{"formula": "fluorite-type PtAl2", "xc": "sX-LDA", "density of states within about 0.2 eV of the Fermi level [states/eV per atom]": 0.341, "mean Fermi velocity [10⁵ m/s]": 11.65}
{"formula": "trigonal strontium lanthanum gold phosphide SrLaAu2P2", "sg": "P-3m1, no. 164", "case": "-1.2% uniaxial deformation along [11-20]", "xc": "optB88-vdW", "density of states within about 0.2 eV of the Fermi level [states/eV per atom]": 0.368}
{"formula": "Hf3Cu", "sg": "P4/mmm", "xc": "DFT (LDA)", "density of states within about 0.2 eV of the Fermi level [states/eV per atom]": 0.779, "mean Fermi velocity [10⁵ m/s]": 2.969}
{"formula": "trigonal Mg2ZnS2Te", "sg": "P3m1, no. 156", "xc": "DFT-r2SCAN", "density of states within about 0.2 eV of the Fermi level [states/eV per atom]": 0.082}
{"formula": "cubic Co", "sg": "Fm-3m, no. 225", "case": "-3% uniaxial deformation along [001]", "xc": "MGGAC", "density of states within about 0.2 eV of the Fermi level [states/eV per atom]": 0.595, "mean Fermi velocity [10⁵ m/s]": 5.411, "spin polarisation near the Fermi level [%]": -58.24, "largest spin moment on one atom [μB]": 1.876, "measured": "Co (cubic close-packed (fcc), nanocrystalline, Fm-3m): ordered moment 1.8 μB (film, 21.6 nm, for Co, 300 K, SQUID magnetometry)"}
{"formula": "cubic Pd-Rh-In compound PdRhIn2", "sg": "Fm-3m, no. 225", "case": "in the unit cell of PdNiIn2", "xc": "DFT-PBEsol", "density of states within about 0.2 eV of the Fermi level [states/eV per atom]": 0.513, "mean Fermi velocity [10⁵ m/s]": 6.726, "Drude plasma energy (mean over directions) [eV]": 6.689, "resistivity times mean free path, ρλ (mean over directions) [10⁻¹⁶ Ω m²]": 8.605}
{"formula": "tetragonal Pt-Cd-Ag compound PtCdAg2", "sg": "P4mm, no. 99", "xc": "PBEsol+SOC", "density of states within about 0.2 eV of the Fermi level [states/eV per atom]": 0.297, "mean Fermi velocity [10⁵ m/s]": 9.519}
{"formula": "tetragonal Co-Pt-In compound Co4Pt5In", "sg": "P4/mmm, no. 123", "xc": "DFT-r2SCAN", "density of states within about 0.2 eV of the Fermi level [states/eV per atom]": 0.744, "spin polarisation near the Fermi level [%]": -61.41, "largest spin moment on one atom [μB]": 2.198}
{"formula": "monoclinic NbPt2S3Se3", "sg": "Cm, no. 8", "xc": "vdW-DF3-opt2", "density of states within about 0.2 eV of the Fermi level [states/eV per atom]": 0.355}
{"formula": "monoclinic tantalum gallium chloride Ta2GaCl6", "sg": "C2/m, no. 12", "case": "-1.5% equibiaxial strain in (001)", "xc": "rev-vdW-DF2", "density of states within about 0.2 eV of the Fermi level [states/eV per atom]": 0.178, "energy relative to the unstrained cell [meV/atom]": 3.198, "mean in-plane stress, positive in tension [GPa]": -1.251}
{"formula": "orthorhombic Ir-Ni compound IrNi5", "sg": "Cmmm, no. 65", "case": "-0.75% equibiaxial strain in (010)", "xc": "DFT-r2SCAN", "density of states within about 0.2 eV of the Fermi level [states/eV per atom]": 1.134, "spin polarisation near the Fermi level [%]": -67.74, "largest spin moment on one atom [μB]": 0.850, "energy relative to the unstrained cell [meV/atom]": 1.091, "mean in-plane stress, positive in tension [GPa]": -2.220}
{"formula": "tetragonal strontium silver gallium germanide SrAgGaGe2", "sg": "I-4m2, no. 119", "xc": "OFR2", "density of states within about 0.2 eV of the Fermi level [states/eV per atom]": 0.253}
{"formula": "tetragonal Ca-Ti-Pt-In compound CaTiPt2In", "sg": "I-4m2, no. 119", "xc": "HISS", "density of states within about 0.2 eV of the Fermi level [states/eV per atom]": 0.697, "elastic constant C11 [GPa]": 100.9, "elastic constant C12 [GPa]": 116.6, "elastic constant C13 [GPa]": 104.6, "elastic constant C33 [GPa]": 195.9, "elastic constant C44 [GPa]": 17.05}
{"formula": "orthorhombic W-Rh compound WRh2", "sg": "Immm, no. 71", "xc": "HISS", "density of states within about 0.2 eV of the Fermi level [states/eV per atom]": 0.547, "mean Fermi velocity [10⁵ m/s]": 6.523, "shear modulus (Hill average) [GPa]": 151.3, "Young's modulus (Hill average) [GPa]": 394.0, "Poisson's ratio (Hill average)": 0.302, "longitudinal speed of sound in a polycrystal [km/s]": 5.891}
{"formula": "tetragonal Fe2WCSn", "sg": "P4/mmm, no. 123", "xc": "BLYP", "density of states within about 0.2 eV of the Fermi level [states/eV per atom]": 0.597, "spin polarisation near the Fermi level [%]": -45.22, "largest spin moment on one atom [μB]": 1.891}
{"formula": "hexagonal cadmium gallium hafnium oxide CdGa2HfO6", "sg": "P-6m2, no. 187", "xc": "DFT-r2SCAN", "density of states within about 0.2 eV of the Fermi level [states/eV per atom]": 0.098}
{"formula": "cubic Mg-Lu-Ag compound Mg2LuAg", "sg": "F-43m, no. 216", "xc": "rev-vdW-DF2", "density of states within about 0.2 eV of the Fermi level [states/eV per atom]": 0.596, "mean Fermi velocity [10⁵ m/s]": 5.295}
{"formula": "tetragonal Ba-Zn-Ga-In compound BaZnGa2In", "sg": "I-4m2, no. 119", "case": "in the unit cell of BaZnGa2Al", "xc": "TPSS", "density of states within about 0.2 eV of the Fermi level [states/eV per atom]": 0.279}
{"formula": "tetragonal barium strontium ruthenium sulfide Ba2SrRuS6", "sg": "I4/m, no. 87", "xc": "DFT-r2SCAN", "density of states within about 0.2 eV of the Fermi level [states/eV per atom]": 0.372, "largest spin moment on one atom [μB]": 0.000}
{"formula": "rhombohedral manganese hafnium hydride MnHfH6", "sg": "R-3m, no. 166", "xc": "HISS", "density of states within about 0.2 eV of the Fermi level [states/eV per atom]": 0.017, "largest spin moment on one atom [μB]": 0.881}
{"formula": "tetragonal Au2CuSiTe4", "sg": "I-4, no. 82", "xc": "r2SCAN+D3(BJ)-ATM+SOC", "density of states within about 0.2 eV of the Fermi level [states/eV per atom]": 0.516}
{"formula": "cubic Cd-Pt-Ni-Pb compound CdPtNiPb", "sg": "F-43m, no. 216", "xc": "LAK", "density of states within about 0.2 eV of the Fermi level [states/eV per atom]": 0.579, "mean Fermi velocity [10⁵ m/s]": 5.085}
{"formula": "tetragonal Cu-Ag-Pd compound Cu3AgPd5", "sg": "I-4m2, no. 119", "xc": "DFT-r2SCAN", "remark": "doubtful", "density of states within about 0.2 eV of the Fermi level [states/eV per atom]": 1.199}
{"formula": "PtV2S6", "sg": "C2/m", "case": "at 1.5 GPa", "xc": "rVV10", "density of states within about 0.2 eV of the Fermi level [states/eV per atom]": 0.194}
{"formula": "monoclinic Ta-Nb-V compound TaNbV3", "sg": "Cm, no. 8", "case": "at a pressure of 12 GPa", "xc": "HSE12s", "density of states within about 0.2 eV of the Fermi level [states/eV per atom]": 0.945}
{"formula": "hexagonal V-Ir compound VIr3 (0001)", "sg": "P6_3/mmc, no. 194", "case": "film thickness 6.5 Å", "xc": "DFT-HSE06", "density of states within about 0.2 eV of the Fermi level [states/eV per atom]": 0.806}
{"formula": "tetragonal Zr-Pt-Ag compound ZrPt5Ag2", "sg": "I4/mmm, no. 139", "xc": "DFT-HSE06", "density of states within about 0.2 eV of the Fermi level [states/eV per atom]": 0.442, "shear modulus (Hill average) [GPa]": 66.67, "Young's modulus (Hill average) [GPa]": 178.5, "elastic constant C11 [GPa]": 258.0, "elastic constant C12 [GPa]": 140.1, "elastic constant C13 [GPa]": 161.4}
{"formula": "LaRu2Ga2B", "sg": "P4/mmm", "xc": "MS2", "density of states within about 0.2 eV of the Fermi level [states/eV per atom]": 0.265}
{"formula": "orthorhombic platinum selenide PtSe2", "sg": "Pnnm, no. 58", "xc": "r2SCAN+SOC", "density of states within about 0.2 eV of the Fermi level [states/eV per atom]": 0.461}
{"formula": "VS", "sg": "P-6m2", "case": "(11-20) surface, 9.3 Å film", "xc": "DFT-PBEsol", "density of states within about 0.2 eV of the Fermi level [states/eV per atom]": 0.775, "spin polarisation near the Fermi level [%]": 3.82, "largest spin moment on one atom [μB]": 1.395}
{"formula": "tetragonal Mg-Rh-Zn compound Mg4Rh5Zn (110)", "sg": "P4/mmm, no. 123", "case": "film thickness 6.5 Å", "xc": "DFT-PBEsol", "remark": "doubtful", "density of states within about 0.2 eV of the Fermi level [states/eV per atom]": 1.102}
{"formula": "Heusler-type Mn3Si", "xc": "PBEsol+SOC", "remark": "doubtful", "density of states within about 0.2 eV of the Fermi level [states/eV per atom]": 0.976, "largest spin moment on one atom [μB]": 2.254, "largest orbital moment on one atom, in size [μB]": 0.016, "measured": "ordered moment 1.7 μB (DO3, for Mn, B site, neutron diffraction)"}